Calculated properties

crystal	space group	system	functional	remark	result	measured
VSeCl	C2/m, #12	-	r2SCAN+rVV10	-	calculated monolayer band gap 0.87 eV; calculated monolayer minimum same-spin direct bandgap 0.92 eV	-
BiF₃ (bismuth trifluoride)	Cmcm, #63	-	rVV10	-	min. optical phonon freq. at Γ (imag. as negative) 44.44 cm-1	-
CaPt₃P	P4/nmm, #129	-	DFT (r2SCAN)	-	vib. free energy (50 K) 28 meV per atom; vib. free energy (100 K) 23 meV per atom; vib. free energy (200 K) -1 meV per atom; vib. free energy (298 K) -36 meV per atom; vib. free energy (600 K) -184 meV per atom; vib. free energy (1000 K) -441 meV per atom	-
Mg₄RhAu	Cmmm, #65	-	DFT (PBEsol)	-	E_f -0.38 eV atom⁻¹	-
NbMo₂C₂	R3̄m, #166	-	SevenNet-l3i5 (machine-learned potential)	-	E_f -0.32 eV atom⁻¹	-
Ca₃Pd₂Ga₇	R3̄m, #166	-	DFT (r2SCAN)	-	volume 19.0 Å^3/atom	-
NiGe (nickel germanide)	Cmcm, #63	-	DFT (r2SCAN)	-	magnetic moment per atom 0.00 Bohr magnetons per atom	-
CoPd₃	P6₃/mmc, #194	-	DFT (r2SCAN)	-	volume 14.2 Å^3/atom	-
TiO (titanium monoxide)	P6̄m2, #187	-	r2SCAN+U	-	average Bader charge of Ti 1.38 e; average Bader charge of O -1.38 e	-
BaClBr	R3̄m, #166	-	hybrid DFT (HSE06)	-	lattice parameter a 5.323 Å; unit cell dimension c 26.27 Å; density ρ 3.905 g/cm^3; ⟨d_NN⟩ 3.185 Å	BaClBr (Pnma): density 4.5 g/cm³ (Eu-doped)
monoclinic Ba₂BiTaO₆	-	K substitutional on Ba, in the growth that favours it most	r2SCAN with HSE06 band edges	The perfect crystal gains by a distortion that a defect or a carrier set off in another calculation, so it is probably unstable at 0 K, and these numbers are for the undistorted form	charge-state -1 formation energy (E_F at the VB maximum) 0.89 eV	-
Sc₄RuAl₃	Im3̄m, #229	spin-orbit: if heavy	anisotropic Eliashberg theory in r2SCAN	-	anisotropic Eliashberg T_c (r2SCAN, with any spin-orbit correction) 12.4 K	-
MgBeZn₂O₄	I4̄2m, #121	-	DFT (r2SCAN)	without LO-TO splitting	highest optical phonon frequency at Γ 655 cm-1	-
K₃Bi₂ScS₆	C2/m, #12	-	r2SCAN+rVV10	-	m*_h,b 0.51 m_0; hole effective mass along the a axis 0.56 m_0	-
RbLi2ScBr6	R-3	-	r2SCAN+rVV10	-	effective mass of conduction electrons within the a–b plane 5.3 m_0	-
tetragonal tin monoxide	-	Li substitutional on Sn	hybrid DFT (HSE06)	-	acceptor level (0/-) above E_v 0.11 eV	-
SrCaGaGeN	P2₁/m, #11	-	DFT (r2SCAN)	-	E_above_hull 0.0 meV per atom; cohesive energy of the solid 3.92 eV atom⁻¹; density ρ 4.33 g/cm^3	-
Zn₂In₃AlO₈	R3̄m, #166	-	DFT (PBEsol)	-	volume 11.9 Å^3/atom	-
Zr₆GaAl	P6̄m2, #187	-	DFT (r2SCAN)	-	bulk modulus B 102 GPa	-
Cs₃CaNp₂O₉	P3̄m1, #164	-	hybrid DFT (HSE06)	-	largest sphere-integrated Np moment magnitude 1.00 μ_B	-
AgGaSiS4	I-4	Ga vacancy	hybrid DFT (HSE06)	further charges may be stable	double donor level (2+/+) above E_v 0.34 eV; double donor level (2+/+) below E_c 3.21 eV; transition level (+/-) above E_v 1.20 eV; transition level (+/-) below E_c 2.36 eV; transition level (-/3-) above E_v 1.89 eV; transition level (-/3-) below E_c 1.67 eV	-
Ag₂ZnSiSe₄	Pc, #7	-	DFT (r2SCAN)	-	volume 24.2 Å^3/atom	-
NaTlSn₂Se₄	P2/m, #10	-	hybrid DFT (HSE06)	-	calculated electronic band gap E_g with SOC included 0.00 eV	-
Ni₂CoBr₆	C2/m, #12	-	r2SCAN+U+rVV10	-	volume 24.0 Å^3/atom	-
Fr₂ZrW₃O₁₂	C2, #5	Al substitutional on Zr	hybrid DFT (HSE06)	-	double donor level (2+/+) above E_v 1.41 eV; double donor level (2+/+) below E_c 2.98 eV; transition level (+/-) above E_v 1.45 eV; transition level (+/-) below E_c 2.94 eV	-
KLiZnTe₂	I4̄m2, #119	-	DFT (PBEsol)	doubtful	harmonic average of the effective mass of holes over crystal directions 0.623 m_0	-
cinnabar-type HgSe	P3221	P on Se's site	r2SCAN+rVV10, against HSE06's band edges	-	donor level below the CBM 1.02 eV; acceptor ionization energy 0.40 eV; ionization energy of the deepest defect level, measured from the nearer band edge 0.40 eV	-
Ge(SeO₃)₂	Pa3̄, #205	-	DFT (r2SCAN)	-	bulk modulus B 63 GPa	-
ScAu₅	F4̄3m, #216	-	DFT (PBEsol)	-	E_f -0.29 eV atom⁻¹	-
CoO₂ (cobalt dioxide)	C2/m, #12	at 600 K	r2SCAN+U+rVV10	-	median group velocity v_g of the heat carriers in the direction of maximum thermal conductivity 4.8 km/s; median lifetime of heat-carrying phonons along the direction of highest thermal conductivity 6.1 ps	-
Bi₂Ge₃O₉	P6₃/m, #176	-	optB86b-vdW	-	polycrystalline shear modulus G 31.8 GPa; orientation-averaged Young's modulus 79.4 GPa; isotropic Poisson's ratio 0.249; elastic stiffness coefficient c11 107 GPa; elastic stiffness coefficient c12 21.6 GPa; elastic stiffness coefficient c13 34.2 GPa	-
Ba3W2O9	R-3m	-	vdW-DF-cx	-	volume 14.0 Å^3/atom	Ba3W2O9 (R-3c): volume 14.80 Å³/atom (diffraction)